cubic BaF2: theory against experiment

Formation energy
- calculated, PBE0: -4.068 eV/atom
- calculated, B3LYP: -4.21 eV/atom
- calculated, BLYP: -4.033 eV/atom
- calculated, DFT (PBE): -3.88 eV/atom
- calculated, optB86b-vdW: -4.046 eV/atom
- calculated, vdW-DF-cx: -3.978 eV/atom
- calculated, vdW-DF3-opt2: -4.058 eV/atom
- calculated, PET-OMat (a learned potential that was trained on PBE), at its own relaxed structure and not DFT's: -3.86 eV/atom
- calculated, RPA, on the r2SCAN structure: -4.13 eV/atom
- calculated, r2SCAN+D3: -4.217 eV/atom
- calculated, DFT (r2SCAN): -4.183 eV/atom
- calculated, DFT (LDA): -4.125 eV/atom
- calculated, PET-MAD-S 1.6 (machine-learned potential): -4.227 eV/atom
- calculated, revPBE+D3: -3.898 eV/atom
- measured: -1207.1 kJ/mol, or -4.1703 eV/atom (formation enthalpy, 298 K)
- measured: -287 kcal/mol, or -4.149 eV/atom (formation enthalpy, fluorite type, 298 K)

C11
- calculated, DFT (PBEsol): 96.64 GPa
- calculated, hybrid DFT (HSE06): 92.4 GPa
- calculated, B3LYP: 89.3 GPa
- calculated, revPBE+D3: 83.8 GPa
- calculated, r2SCAN+D4: 95.1 GPa
- calculated, r2SCAN+rVV10: 96.7 GPa
- calculated, vdW-DF-cx: 91.6 GPa
- calculated, DFT (PBE): 86.69 GPa
- calculated, PET-OMAD-S (machine-learned potential): 91.61 GPa
- calculated, SevenNet-0 (machine-learned potential): 97.13 GPa
- calculated, DFT (r2SCAN): 94.1 GPa
- calculated, PBE0: 92.9 GPa
- calculated, MS2: 92.5 GPa
- calculated, DFT (LDA): 106 GPa
- measured: 91.99 GPa (single crystal, 298 K)

Longitudinal speed of sound
- calculated, PET-OMAD-S (machine-learned potential): 4.318 km/s
- calculated, HISS: 4.444 km/s
- calculated, DFT (LDA): 4.56 km/s
- calculated, PET-MAD-S 1.6 (machine-learned potential): 4.488 km/s
- calculated, DFT (r2SCAN): 4.409 km/s
- calculated, hybrid DFT (HSE06): 4.341 km/s
- calculated, SevenNet-0 (machine-learned potential): 4.543 km/s
- calculated, DFT (PBE): 4.256 km/s
- calculated, DFT (PBEsol): 4.385 km/s
- calculated, WC: 4.382 km/s
- calculated, MACE-MPA-0 (machine-learned potential): 4.297 km/s
- measured: 4.342 km/s (fluorite, 298 K, Hill average, pulse superposition)
- measured: 4.35 km/s (fluorite, polycrystal)

Grüneisen parameter at 300 K
- calculated, r2SCAN, quasi-harmonic to first order: 1.65
- calculated, PET-OMAD-S (machine-learned potential): 1.903
- calculated, DFT (r2SCAN): 1.65
- calculated, DFT (PBEsol): 1.696
- calculated, DFT (LDA): 1.578
- measured: 1.61 (from thermal expansion, bulk modulus and specific heat, thermoelastic data)
- measured: 1.8
- measured: 1.57 (high-temperature value, thermal expansion)
- measured: 1.797 (fluorite, 298 K)

Poisson's ratio
- calculated, DFT (r2SCAN): 0.316
- calculated, PBE0: 0.306
- calculated, r2SCAN+D4: 0.318
- calculated, revPBE+D3: 0.306
- calculated, hybrid DFT (HSE06): 0.306
- calculated, B3LYP: 0.302
- calculated, MACE-MPA-0 (machine-learned potential): 0.322
- calculated, r2SCAN+D3: 0.319
- calculated, rev-vdW-DF2: 0.316
- calculated, DFT (PBEsol): 0.318
- calculated, DFT (LDA): 0.332
- calculated, DFT (PBE): 0.307
- calculated, revPBE: 0.297
- calculated, r2SCANh: 0.316
- measured: 0.303 (295 K, Hill average of single-crystal elastic constants)
- measured: 0.31 (fluorite)

Band gap
- calculated, G₀W₀@r2SCAN, on the r2SCAN structure: 10.45 eV
- calculated, hybrid DFT (HSE06): 8.76 eV
- calculated, rev-vdW-DF2: 6.45 eV
- calculated, GW (G₀W₀@PBE): 9.63 eV
- calculated, DFT (PBE): 6.65 eV
- calculated, r2SCAN+D4: 7.44 eV
- calculated, GW (G₀W₀@LDA): 9.99 eV
- calculated, r2SCAN0: 9.89 eV
- calculated, DFT (LDA): 6.66 eV
- calculated, vdW-DF3-opt2: 6.54 eV
- calculated, DD-r2SCANH with spin-orbit coupling: 11.74 eV
- calculated, GW (G₀W₀@PBEsol): 9.77 eV
- calculated, DFT (r2SCAN): 7.41 eV
- calculated, GW (G₀W₀@r2SCAN): 10.45 eV
- measured: 10.5 eV

Heat capacity at 300 K
- calculated, PET-OMAD-S (machine-learned potential): 72.54 J/(K mol BaF2)
- calculated, DFT (LDA): 70.53 J/(K mol BaF2)
- calculated, DFT (PBEsol): 71.64 J/(K mol BaF2)
- calculated, r2SCAN, quasi-harmonic to first order, at constant pressure, with the electrons' part, if any: 71.7 J/(K mol BaF2)
- calculated, DFT (r2SCAN): 71.7 J/(K mol BaF2)
- measured: 71.1 J/(mol K) (heat capacity, 300.7 K)
- measured: 71.21 J/(mol K) (heat capacity, fluorite, 298 K)

C12
- calculated, HSEsol: 46.5 GPa
- calculated, DFT (LDA): 55.24 GPa
- calculated, DFT (PBE): 37.38 GPa
- calculated, r2SCAN+D3: 46.2 GPa
- calculated, AM05: 39.4 GPa
- calculated, DFT (PBEsol): 45.42 GPa
- calculated, RPBE: 28.8 GPa
- calculated, SCAN: 46 GPa
- calculated, PBE+D3: 40.1 GPa
- calculated, DFT (r2SCAN): 44.58 GPa
- calculated, MACE-MPA-0 (machine-learned potential): 40.86 GPa
- calculated, hybrid DFT (HSE06): 40.1 GPa
- calculated, r2SCAN0: 45.8 GPa
- calculated, PBE0: 40.5 GPa
- measured: 41.57 GPa (single crystal, 298 K)

Direct gap
- calculated, DFT (PBEsol): 6.84 eV
- calculated, GW (G₀W₀@PBE): 9.60 eV
- calculated, BLYP: 6.58 eV
- calculated, GW (G₀W₀@LDA): 10.11 eV
- calculated, DFT (PBE): 6.72 eV
- calculated, rev-vdW-DF2: 6.54 eV
- calculated, GW (G₀W₀@PBEsol): 9.85 eV
- calculated, hybrid DFT (HSE06): 8.87 eV
- calculated, DFT (r2SCAN): 7.45 eV
- calculated, rSCAN: 7.33 eV
- calculated, r2SCAN+D3: 7.56 eV
- calculated, PBE0: 9.62 eV
- calculated, PBE+D3: 6.80 eV
- calculated, DFT (LDA): 6.71 eV
- measured: 11.0 eV (smallest direct gap, far-UV reflectance)

Bulk modulus
- calculated, vdW-DF2: 54.4 GPa
- calculated, vdW-DF-cx: 58.7 GPa
- calculated, r2SCAN, Reuss's bound at 300 K: 56.6 GPa
- calculated, hybrid DFT (HSE06): 57.5 GPa
- calculated, WC: 61.03 GPa
- calculated, r2SCAN+D3: 62.6 GPa
- calculated, rev-vdW-DF2: 58.4 GPa
- calculated, BEEF-vdW: 48.8 GPa
- calculated, PBE0: 58 GPa
- calculated, DFT (LDA): 71.9 GPa
- calculated, AM05: 56.6 GPa
- calculated, PET-OMAD-S (machine-learned potential): 63.48 GPa
- calculated, DFT (r2SCAN): 61 GPa
- calculated, PBEsol, Reuss's bound at 300 K, on the crystal relaxed again in that: 56.8 GPa
- measured: 56.26 GPa (fluorite, 298 K, isothermal, converted from adiabatic, pulse superposition)